PBEsol+DMFT predicts that Ru2V2CN3 (space group Cmmm) (with the lattice vectors of Ti2V2CN3) has a coefficient of the T-linear term in the electronic heat capacity of 10.840 mJ/(mol K²).
DFT (r2SCAN) gives Sc5Rh2In4 intermetallic (space group Pbam) an energy above the hull (EAH) of 0.0 meV/atom, a cohesive energy Ec of 4.46 eV per atom, a density of states at the Fermi level of 0.45 per eV per atom, a γ_band of 11.8 mJ/(mol K²) and a D_calc of 6.56 g cm⁻³.
PET-OMAD-S (machine-learned potential) predicts that LaSF (space group P4/nmm) has an entropy (298.15 K) of 98.94 J/(mol K).
DFT (r2SCAN) gives V5Mo2Ir intermetallic (space group I4/mmm) an energy above the hull (EAH) of 16 meV/atom, a cohesive energy Ec of 5.55 eV per atom, a density of states at the Fermi level of 0.47 per eV per atom, a γ_band of 8.88 mJ/(mol K²), a D_calc of 9.62 g cm⁻³ and a SOC-corrected formation energy of -0.334 eV per atom.
DFT (r2SCAN) predicts that Y8C3Se4S (space group R-3m) has an energy above the hull (EAH) of 3 meV/atom, a cohesive energy Ec of 5.93 eV per atom, a density of states at the Fermi level of 0.23 per eV per atom, a γ_band of 8.5 mJ/(mol K²) and a D_calc of 5.47 g cm⁻³.
PBEsol+DMFT predicts that Co2Fe (space group C2/c) (+2.4% uniaxial strain along [010], other dimensions held) has a coefficient of the T-linear term in the electronic heat capacity of 38.64 mJ/(mol K²).
DFT (r2SCAN) gives FeCo3Ga2 intermetallic (space group P4/mmm) a vibrational contribution to the entropy at 50 K of 7.2 J/(mol K), a vibrational contribution to the entropy at 100 K of 40.2 J/(mol K), a vibrational contribution to the entropy at 200 K of 111.6 J/(mol K), a vibrational contribution to the entropy at 298 K of 163.8 J/(mol K), a vibrational contribution to the entropy at 600 K of 264.0 J/(mol K) and a vibrational contribution to the entropy at 1000 K of 339.6 J/(mol K).
DFT (r2SCAN) gives the barium platinum gold phosphide Ba6PtAu2P (space group R3) an energy above the hull (EAH) of 81 meV/atom, a cohesive energy Ec of 3.58 eV per atom, a density of states at the Fermi level of 0.92 per eV per atom, a γ_band of 21.6 mJ/(mol K²), a D_calc of 5.65 g cm⁻³ and a SOC-corrected formation energy of -0.751 eV per atom.
DFT (r2SCAN) predicts that the rhodium tin antimonide Rh2SnSb (space group Pmn21) has an energy above the hull (EAH) of 0.0 meV/atom, a cohesive energy Ec of 4.73 eV per atom, a density of states at the Fermi level of 0.17 per eV per atom, a γ_band of 1.56 mJ/(mol K²), a D_calc of 10 g cm⁻³ and a SOC-corrected formation energy of -0.547 eV per atom.
DFT (r2SCAN) predicts that AgMnCr4Se8 (space group F-43m) has an energy above the hull (EAH) of 0.0 meV/atom, a cohesive energy Ec of 3.66 eV per atom, a density of states at the Fermi level of 0.27 per eV per atom, a γ_band of 8.8 mJ/(mol K²) and a D_calc of 5.49 g cm⁻³.
PBEsol+DMFT gives SrNbO3 (space group P4/mbm) a coefficient of the T-linear term in the electronic heat capacity of 4.640 mJ/(mol K²).
r2SCAN+rVV10 predicts that HfCl4 (space group P2/c) has a constant-volume heat capacity at 50 K of 45.0 J/(mol K), a constant-volume heat capacity at 100 K of 78.0 J/(mol K), a constant-volume heat capacity at 200 K of 106.5 J/(mol K), a constant-volume heat capacity at 298 K of 115.5 J/(mol K), a constant-volume heat capacity at 600 K of 122.0 J/(mol K) and a constant-volume heat capacity at 1000 K of 124.0 J/(mol K). As measured, it has a heat capacity of 120 J/(mol K) (298.15 K, evaluated compilation).
DFT (r2SCAN) gives Ta3Ir intermetallic (space group Pm-3n) an energy above the hull (EAH) of 0.0 meV/atom, a cohesive energy Ec of 8.29 eV per atom, a density of states at the Fermi level of 0.30 per eV per atom, a γ_band of 2.80 mJ/(mol K²), a D_calc of 17.98 g cm⁻³ and a SOC-corrected formation energy of -0.567 eV per atom.
DFT (r2SCAN) gives VMo2Rh3 intermetallic (space group Cmmm) an energy above the hull (EAH) of 29 meV/atom, a cohesive energy Ec of 5.63 eV per atom, a density of states at the Fermi level of 0.63 per eV per atom, a γ_band of 8.88 mJ/(mol K²) and a D_calc of 10.8 g cm⁻³.
DFT (r2SCAN) predicts that the magnesium manganese titanium sulfide MgMnTiS4 (space group Imma) has a vibrational contribution to the entropy at 50 K of 16.1 J/(mol K), a vibrational contribution to the entropy at 100 K of 57.4 J/(mol K), a vibrational contribution to the entropy at 200 K of 138.6 J/(mol K), a vibrational contribution to the entropy at 298 K of 198.8 J/(mol K), a vibrational contribution to the entropy at 600 K of 314.3 J/(mol K) and a vibrational contribution to the entropy at 1000 K of 402.5 J/(mol K).
DFT (r2SCAN) predicts that calcium indate (CaIn2O4) (space group Fd-3m) has a constant-volume heat capacity at 50 K of 21.0 J/(mol K), a constant-volume heat capacity at 100 K of 58.1 J/(mol K), a constant-volume heat capacity at 200 K of 114.8 J/(mol K), a constant-volume heat capacity at 298 K of 141.4 J/(mol K), a constant-volume heat capacity at 600 K of 165.2 J/(mol K) and a constant-volume heat capacity at 1000 K of 170.8 J/(mol K).
DFT (r2SCAN) predicts that Ca2AuZn intermetallic (space group P21/m) has an energy above the hull (EAH) of 21 meV/atom, a cohesive energy Ec of 2.83 eV per atom, a density of states at the Fermi level of 0.67 per eV per atom, a γ_band of 6.28 mJ/(mol K²), a D_calc of 5.54 g cm⁻³ and a SOC-corrected formation energy of -0.578 eV per atom.
DFT (r2SCAN) predicts that LaPt2 intermetallic (space group Cmcm) has an energy above the hull (EAH) of 29 meV/atom, a cohesive energy Ec of 6.24 eV per atom, a density of states at the Fermi level of 0.41 per eV per atom, a γ_band of 2.85 mJ/(mol K²), a D_calc of 13.82 g cm⁻³ and a SOC-corrected formation energy of -1.098 eV per atom. In the lab, LaPt2 (Fd-3m) shows a Sommerfeld coefficient of 1.17 mJ/(mol K²) (low-temperature heat capacity).
DFT (r2SCAN) gives CuMnTeS (space group R3m) a constant-volume heat capacity at 50 K of 35.6 J/(mol K), a constant-volume heat capacity at 100 K of 64.8 J/(mol K), a constant-volume heat capacity at 200 K of 87.2 J/(mol K), a constant-volume heat capacity at 298 K of 93.6 J/(mol K), a constant-volume heat capacity at 600 K of 98.0 J/(mol K) and a constant-volume heat capacity at 1000 K of 99.2 J/(mol K).
DFT (r2SCAN) predicts that Sr2Ni3PdSn4 intermetallic (space group P-4m2) has an energy above the hull (EAH) of 26 meV/atom, a cohesive energy Ec of 3.95 eV per atom, a density of states at the Fermi level of 0.55 per eV per atom, a γ_band of 12.9 mJ/(mol K²), a D_calc of 7.26 g cm⁻³ and a SOC-corrected formation energy of -0.482 eV per atom.
PET-OMat, harmonic, on a structure that the potential relaxed and DFT didn't gives Mn2NF (space group Cmmm) an upper edge divided by lower edge of the lowest-frequency gap in the phonon spectrum computed with a machine-learning force field (1 without a gap) of 1, a vibrational zero-point energy calculated with a machine learning force field of 50.8 meV/atom and a MLIP vibrational entropy S_vib at 298 K of 97.6 J/(mol K).
DFT (r2SCAN) gives Sc4RuZn3 intermetallic (space group P4/mmm) an energy above the hull (EAH) of 2 meV/atom, a cohesive energy Ec of 3.84 eV per atom, a density of states at the Fermi level of 0.61 per eV per atom, a γ_band of 11.52 mJ/(mol K²) and a D_calc of 5.51 g cm⁻³.
DFT (r2SCAN) predicts that NbPd4Cu2 intermetallic (space group P1) has an energy above the hull (EAH) of 88 meV/atom, a cohesive energy Ec of 4.59 eV per atom, a density of states at the Fermi level of 0.50 per eV per atom, a γ_band of 8.19 mJ/(mol K²) and a D_calc of 10.68 g cm⁻³.
PBEsol+DMFT predicts that Mg2V4CN (space group P-3m1) has a coefficient of the T-linear term in the electronic heat capacity of 13.312 mJ/(mol K²).
DFT-PBEsol predicts that fluorite-type PtSn2 (space group Fm-3m) has a min. optical phonon freq. at Γ (imag. as negative) of 131.1 cm^-1, an orientation-averaged linear thermal expansion coefficient αL(300 K) of 11.55 10⁻⁶/K, a macroscopic Grüneisen parameter at 300 K of 2.042, a molar heat capacity at constant pressure and 300 K of 75.15 J/(mol K) and an entropy (298.15 K) of 128.58 J/(mol K).
DFT (r2SCAN) predicts that CaPt6Ga4 intermetallic (space group P-6m2) has an energy above the hull (EAH) of 0.0 meV/atom, a cohesive energy Ec of 5.13 eV per atom, a density of states at the Fermi level of 0.32 per eV per atom, a γ_band of 8.1 mJ/(mol K²), a D_calc of 13.7 g cm⁻³ and a SOC-corrected formation energy of -0.774 eV per atom.
DFT (r2SCAN) predicts that PdCu2Ga3 intermetallic (space group Pmc21) has an energy above the hull (EAH) of 54 meV/atom, a cohesive energy Ec of 3.64 eV per atom, a density of states at the Fermi level of 0.23 per eV per atom, a γ_band of 3.24 mJ/(mol K²) and a D_calc of 8.64 g cm⁻³.
DFT (r2SCAN) predicts that the titanium nickel tin antimonide Ti2Ni2SnSb (space group R3m) has an energy above the hull (EAH) of 13 meV/atom, a cohesive energy Ec of 4.66 eV per atom, a density of states at the Fermi level of 0.57 per eV per atom, a γ_band of 8.10 mJ/(mol K²), a D_calc of 7.31 g cm⁻³ and a SOC-corrected formation energy of -0.580 eV per atom.
PBEsol+DMFT gives the (111) facet of L12 Co3Pd (t_film = 6.2 Å) a coefficient of the T-linear term in the electronic heat capacity of 200.24 mJ/(mol K²).
DFT (r2SCAN) gives MoP2 (space group C2/m) a min. optical phonon freq. at Γ (imag. as negative) of 187.8 cm^-1, an orientation-averaged linear thermal expansion coefficient αL(300 K) of 6.454 10⁻⁶/K, a macroscopic Grüneisen parameter at 300 K of 1.467, a molar heat capacity at constant pressure and 300 K of 64.71 J/(mol K) and an entropy (298.15 K) of 62.01 J/(mol K).
r2SCAN+rVV10 predicts that the thallium uranium titanium selenide Tl3U2TiSe6 (space group C2/m) has an energy above the hull (EAH) of 33 meV/atom, a cohesive energy Ec of 4.47 eV per atom, a density of states at the Fermi level of 0.24 per eV per atom, a γ_band of 6.7 mJ/(mol K²), a D_calc of 8.04 g cm⁻³ and a SOC-corrected formation energy of -1.078 eV per atom.
DFT (r2SCAN) predicts that BaRhTeO6 (space group P312) has a vibrational contribution to the entropy at 50 K of 18.9 J/(mol K), a vibrational contribution to the entropy at 100 K of 54.9 J/(mol K), a vibrational contribution to the entropy at 200 K of 125.1 J/(mol K), a vibrational contribution to the entropy at 298 K of 185.4 J/(mol K), a vibrational contribution to the entropy at 600 K of 318.6 J/(mol K) and a vibrational contribution to the entropy at 1000 K of 427.5 J/(mol K).